Calculated properties

monoclinic Gd(C₂O₄)Cl·3H₂O in P2₁/c by r²SCAN+rVV10 → bulk modulus B 37 GPa
hexagonal BaRu₃Ni₂ in P6/mmm by PBEsol → bulk modulus B 164 GPa
ZrAu5P in P4/mmm by HSE06 → bulk modulus B 122 GPa
cubic LiRuAlSi in F4̄3m by r2SCAN → bulk modulus B 154 GPa
monoclinic Ba₃In₂ in C2/c by r2SCAN → bulk modulus B 21 GPa
orthorhombic LaY₇Sc₂ in Immm by r2SCAN → bulk modulus B 38 GPa
hexagonal SnTa₃O₆ in P6₃ by r2SCAN → bulk modulus B 90 GPa
rocksalt rubidium fluoride in Fm3̄m by MS2 → bulk modulus B 29 GPa [lab value: bulk modulus = 28 GPa (single crystal, from single-crystal elastic constants)]
Ti3Al in I4/mmm by r2SCAN → bulk modulus B 111 GPa [lab value: Ti3Al (P63/mmc): bulk modulus = 113 GPa]
rhombohedral Hg₂TeSe in R3m by r²SCAN+rVV10 → bulk modulus B 47 GPa
Rh5Sn3 in Cmmm by PBEsol → bulk modulus B 199 GPa
La2FeC4 in Ibam by r2SCAN → bulk modulus B 105 GPa
monoclinic Sc₃FeGe₃ in C2/m by r2SCAN → bulk modulus B 100 GPa
ZnPtO3 in R-3 by r2SCAN → bulk modulus B 182 GPa
tetragonal HfPd₂Al₅ in I4/mmm by r2SCAN → bulk modulus B 134 GPa
rhombohedral Ge₂BiSbSe₆ in R3 by MACE-MPA-0+D3(BJ) (machine-learned potential) → bulk modulus B 22 GPa
Y5GaSe4 in I4/m by r2SCAN → bulk modulus B 75 GPa
orthorhombic Ni(O₂)₂F₂ in Pca2₁ by r²SCAN+rVV10 → bulk modulus B 16 GPa
NiPd5 in P-62m by EAM (force field) → bulk modulus B 187 GPa
hexagonal Ba₂Zn₂SiPb in P6̄m2 by HSE06 → bulk modulus B 39 GPa
orthorhombic Nb₆CN₅ in Amm2 by PBEsol → bulk modulus B 300 GPa
tetragonal LuRhIn₅ in P4/mmm by MACE-MPA-0 (machine-learned potential) → bulk modulus B 71 GPa
M'-fergusonite europium orthotantalate by r2SCAN → bulk modulus B 152 GPa
α-MnAs in P63/mmc by r2SCAN → bulk modulus B 69 GPa [lab value: bulk modulus = 28.8 GPa (single crystal, Reuss value from compliances measured by Dörfler and Bärner)]